- BiAsO4 [I41/amd]: HSE06+BSE median optical transition energy 6.822 eV
- lead hafnium oxide PbHfO3 [Pbam]: BEEF-vdW bulk elastic modulus 122 GPa; vs measured: bulk modulus = 142 GPa (orthorhombic perovskite)
- P6322 Ni3N(10-11) grown on R-3m LaCuO2(11-20): r2SCAN+rVV10 shortest distance across the interface 1.88 Å, interfacial dipole energy 1.80 eV
- GaFrHP3O10 [C2]: r2SCAN minimum H–O interatomic distance 1.19 Å, minimum P–O interatomic distance 1.50 Å, minimum Ga–O interatomic distance 1.94 Å, minimum Fr–O interatomic distance 3.10 Å
- Pb2Sr3Ba3SbGe3 [C2]: PBEsol DOS within ~0.4 eV of EF 0.544 states/eV per atom
- terbium copper tin sulfide Tb3CuSnS7 [P63], Al substituting for Sn, in the growth that favours it most: r2SCAN with HSE06 band edges (remark: further charges may be stable) E_form (EF at midgap) 0.08 eV
- Ta7Co [Im-3m]: HISS theoretical band gap Eg 0.0 eV
- titanium telluride TiTe2 [P63mc], 2D form, 2 layers: r2SCAN+D3(BJ)-ATM+SOC cleavage energy 0.3 J m-2
- C20H14MnO10 [P-1]: r2SCAN+rVV10 minimum H–O interatomic distance 0.99 Å, minimum H–C interatomic distance 1.08 Å, minimum C–O interatomic distance 1.23 Å, distance between nearest carbon atoms 1.36 Å, minimum Mn–O interatomic distance 2.08 Å
- zinc scandium gallium oxide ZnScGaO4 [P4322]: r2SCAN+rVV10 volume 11 Å^3/atom
- silver indium gallium sulfide Ag2InGaS4 [I-4], F substituting for S, in the growth that favours it most: r2SCAN with HSE06 band edges E_form (EF at midgap) 0.95 eV
- intermetallic HfAl [R-3m]: r2SCAN shear modulus of elasticity 98 GPa, Young's modulus E 232 GPa
- Cu2PO4F [C2/c], Va_Cu migration, ion charge: 2, path: the easiest that leads in all three directions: r2SCAN on a learned potential's paths migration energy for three-dimensional diffusion 0.99 eV
- manganese palladium phosphide Mn3PdP4 [P21/m], double counting: fixed, bands: r2scan, kelvin: 600: r2SCAN+DMFT at 600 K with a fixed double counting percentage of magnetic-ion-derived states at the poorer edge of the DMFT gap Eg, reported as 0 if Eg is zero or set by a wide band 0.00 %
- intermetallic Fe4GaAl5 [P4/mmm], spins alternating (110) planes: PBEsol mass density 5.806 g/cm3, avg. NN distance rNN 2.470 Å
- intermetallic Pt9ZnIn2 [P4/mmm]: r2SCAN elastic stiffness C11 289 GPa, elastic stiffness C12 194 GPa, elastic stiffness C13 192 GPa, elastic stiffness C33 287 GPa, elastic stiffness C44 89.3 GPa, elastic stiffness C66 91.1 GPa
- B2 RuTi [Pm-3m]: OFR2 ΔHf -0.8 eV/atom; vs measured: formation enthalpy = -154 kJ/mol (by calorimetry)
- iron boride Fe2B7 [Pbam], (100) facet, top layer Fe, then 3 B: r2SCAN γ_surf 3.4 J m-2
- NaI3O8 [P-4], O interstitial: r2SCAN with HSE06 band edges (2+/+) defect level above the top of the valence band 1.50 eV, (2+/+) defect level below the bottom of the conduction band 3.15 eV
- Bi2Se2S [R-3m], (0001) facet: r2SCAN+rVV10 E_vac − E_VBM 5.9 eV
- barium zirconium titanium oxide Ba4ZrTi3O12 [I4mm]: r2SCAN first-order pressure coefficient of the electronic gap 11.7 meV/GPa, theoretical V(dE_g/dV) -1.73 eV, bulk modulus (K) 147 GPa
- LuMnO3 [Pnma]: r2SCAN+U elastic stiffness C44 71.4 GPa, elastic stiffness C55 80.4 GPa, elastic stiffness C66 101 GPa
- ZrNbC [R3m]: PET-OMAD-S (machine-learned potential) elastic stiffness constant C11 261.1 GPa, elastic stiffness constant C12 103.0 GPa, elastic stiffness constant C13 96.87 GPa, elastic stiffness constant C33 243.3 GPa, elastic stiffness constant C44 6.94 GPa
- thallium barium thorium selenide Tl2BaThSe4 [P2/m]: r2SCAN+rVV10 Th 5f electron count per atom (filled states) 0.6, occupied Th 5f band center relative to the valence band maximum -1.66 eV, Se 4p electron count per atom (filled states) 4.7, occupied Se 4p band center relative to the valence band maximum -2.15 eV
- molybdenum indium oxide MoInO4 [Cmmm]: PET-OMat-S (machine-learned potential) Hill shear modulus 76.50 GPa, isotropic Young's modulus in the Voigt–Reuss–Hill (VRH) scheme 200.5 GPa, Poisson's ratio νH in the Hill approximation 0.310, polycrystalline P-wave velocity 6.758 km/s, vt (polycrystal) 3.543 km/s, elastic Debye temperature θD 508.6 K
- LiNi2Sn2 [P-3m1], (0001) surface, no spin: r2SCAN work function 4.5 eV
- C10H14N2O4Se [P21]: r2SCAN+rVV10 minimum H–O interatomic distance 0.98 Å, minimum H–N interatomic distance 1.03 Å, minimum C–H interatomic distance 1.08 Å, minimum C–O interatomic distance 1.22 Å, distance between nearest carbon atoms 1.36 Å, minimum C–N interatomic distance 1.37 Å
- intermetallic Ca2Pd3 [Immm]: r2SCAN Ca 3d projected DOS at the Fermi level (states/eV per Ca atom) 0.20, Pd 4d projected DOS at the Fermi level (states/eV per Pd atom) 0.17
- Ca2PdAl3 [P63/mmc]: r2SCAN Pd quadrupolar coupling magnitude 11.7 MHz, highest zero-field quadrupole resonance frequency of the Pd nuclei 3.51 MHz, zz component of the Al electric-field-gradient tensor in its principal axis system -1.21 ×10²¹ V/m², EFG asymmetry parameter η at the Al site 0.45, Al quadrupolar coupling magnitude 4.29 MHz, highest zero-field quadrupole resonance frequency of the Al nuclei 1.24 MHz
- BiBaBS4 [C2/m], vacant B site, in the growth that favours it most: r2SCAN with HSE06 band edges formation energy at the VBM for charge state +3 -3.04 eV, formation energy at the VBM for charge state +2 -2.01 eV, formation energy at the VBM for charge state +1 -0.97 eV, formation energy at the VBM for charge state -1 2.32 eV, formation energy at the VBM for charge state -2 4.43 eV, formation energy at the VBM for charge state -3 5.90 eV
- RbLiCdS2 [I-4m2]: r2SCAN lattice constant a 4.197 Å, lattice parameter c 13.86 Å, mass density 3.659 g/cm3, avg. NN distance rNN 2.755 Å
- PtRbAtO6 [P312]: r2SCAN electron effective mass m* 3.60 m₀